Table 4. First ionization potential of some elements
Element	IE (kJ/mol)
samarium	545
platinum	864